Calculations on PdS₂ in R-3m with HSE06+D3 yield a calculated lowest direct bandgap of 1.32 eV, a calculated fundamental gap including spin–orbit effects of 0.54 eV, a volumetric mass density of 5.14 g/cm3 and an E_hull (compound itself excluded from the hull) of 222 meV per atom. Experiment gives PdS2 (Pbca) a band gap of 0.8 eV (powder, upper end of quoted experimental range 0.7-0.8 eV) and a density of 4.75 g/cm³.